## ZrIr4Pt2Al3 (P4/mmm), (113) facet
r²SCAN results
electron work function: 4.63 eV

## Sc3InGa2N6 (P3m1), neutral gallium-site vacancy (site 1 of 2), 48-atom supercell
B3LYP results
calculated maximum gap around the Fermi energy: 0.756 eV
calculated HOMO-LUMO energy gap ΔEHL: 0.000 eV
net spin magnetisation per cell: 1 μB
largest on-site spin moment: 0.283 μB

## Ag5Cl7 (P1)
HSE06 results
V/N: 25.4 A^3/atom

## ordered Sn0.3Si0.7 (R3m)
LDA results
N(E) within ~0.4 eV of EF: 0.066 states/eV per atom

## A15 V3Au (Pm-3n)
r²SCAN+SOC results
V/N: 14.1 A^3/atom
experiment: V3Au (Pm-3m): volume 15.57 Å³/atom (diffraction)

## ScPd2Al (Fm-3m), keeping the ScPd2Sn lattice
GGA-PBEsol results
average nearest-neighbour interatomic distance: 2.813 Å
average distance from the Al site to its 8 nearest neighbors: 2.813 Å

## MgZrSb (P4/nmm)
GGA-PBE results
V/N: 23.5 A^3/atom

## Ga2AlSb3 (I-4m2)
PET-OMat-S (machine-learned potential) results
remark: without LO-TO splitting
highest-frequency Γ mode without LO–TO splitting: 321 cm⁻¹

## Mg(BF4)2 (magnesium tetrafluoroborate) (P-3m1)
vdW-DF-cx results
exfoliation energy normalised by in-plane area: 15.2 meV/Å^2

## CuP4S3Br (P-1)
r²SCAN+rVV10 with independent particles and HSE06's gap, where absorption reaches 1 per μm results
remark: by direct transitions alone, 0.19 eV above the indirect gap
optical absorption edge taken at α = 1 μm⁻¹: 3.12 eV

## CsNaMoSe4 (I-4)
r²SCAN+rVV10 results
formation energy: -0.86 eV atom⁻¹

## Ca3Co3Fe2O12 (I4_1/acd)
r²SCAN+U results
K0: 140 GPa

## ordered Cs0.5K0.5VS3 (P1)
r²SCAN results
total (electronic + ionic) dielectric constant: 15.0

## SrLaNi4P4 (P4/mmm)
PBEsol, quasi-harmonic to first order results
direction-averaged linear CTE at 300 K from PBEsol: 19.3 ppm/K
GGA-PBEsol mean Grüneisen coefficient at 300 K: 2.25
PBEsol temperature derivative of pressure at constant volume at 300 K: 5.77 MPa/K

## TiC on 1.8 nm HfO2 and 0.7 nm SiO2, oxygen plane with 3 N, contact plane with 4 Hf
PBEsol interface lineup with HSE06 oxide band edges results
effective work function: 3.84 eV

## spinel magnesium orthogermanate, (001) plane strained biaxially by +2.25%
GGA-PBEsol results
V/N: 10.3 A^3/atom
experiment: unstrained Mg2GeO4 (Fd-3m): volume 10.01 Å³/atom (diffraction)

## KBaAu4 (P6/mmm)
r²SCAN+rVV10 results
V/N: 27.1 A^3/atom

## body-centered tetragonal indium
GGA-PBE results
V/N: 27.5 A^3/atom
experiment: volume 26.14 Å³/atom (diffraction)

## Sr3O2I2 (C2/m)
r²SCAN+rVV10 results
remark: or more
hole effective mass in the heaviest direction: 50 m_0

## Hf2TiC3 (P-3m1)
GGA-PBEsol results
ρ(300 K): 14.6 micro-ohm cm

## YTh2SiN5 (P4/ncc), gap: G0W0, wavelength: 589, thickness: 500
an independent-particle absorption spectrum (r²SCAN, shifted to G0W0's gap) results
calculated energy of the absorption threshold above the fundamental gap: 0.12 eV
optical constant n at 589 nm: 2.73
refractive-index anisotropy at 589 nm: 0.048

## KNaTe (Pnma), keeping the KNaSe lattice
GGA-PBEsol results
total (electronic + ionic) dielectric constant: 6.9

## Bi2CoO6 (P4_2/mnm)
r²SCAN+U results
calculated energy gap: 0.00 eV

## CaSn2 (R-3m)
r²SCAN results
formation energy: -0.55 eV atom⁻¹

## NaPbLaI3Br3 (P3)
GGA-PBE results
V/N: 40.8 A^3/atom

## AgIrF8 (P42_12)
GGA-PBE results
largest site-resolved magnetic moment: 1.14 μB
magnetisation μ0M: 0.00 T
spin polarization ratio at the Fermi energy (absolute value): 0.0 %
lowest energy among non-FM spin configurations, referenced to FM: -2 meV per magnetic atom

## marcasite-type osmium diphosphide
GGA-PBE results
remark: doubtful
total (electronic + ionic) dielectric constant: 30.3

## Mo7O(P2O7)6 (Cm)
r²SCAN results
remark: the magnetic order is undecided
largest site-resolved magnetic moment: 1.51 μB
magnetisation μ0M: 0.06 T
spin polarization ratio at the Fermi energy (absolute value): 0.0 %
lowest energy among non-FM spin configurations, referenced to FM: -1 meV per magnetic atom

## TaW2Mo (Pmmm)
PET-OMAD-S (machine-learned potential) results
shear modulus (VRH average): 96.23 GPa
modulus of elasticity (Hill average): 256.9 GPa
isotropic Poisson ratio (VRH): 0.335
vL (polycrystal): 4.813 km/s
speed of sound (shear waves, polycrystal): 2.399 km/s
Debye temperature from elastic constants: 318.0 K

## Cs2Hg3Sn2S8 (P-1)
r²SCAN, of the electrons alone, at long wavelengths results
Δn: 0.175
refractive index n: 2.255

## CuInSnSe4 (I-4)
r²SCAN+rVV10 results
V/N: 26.3 A^3/atom

## PdPtSeBr2 (Cm)
HSE06 results
calculated energy gap: 1.64 eV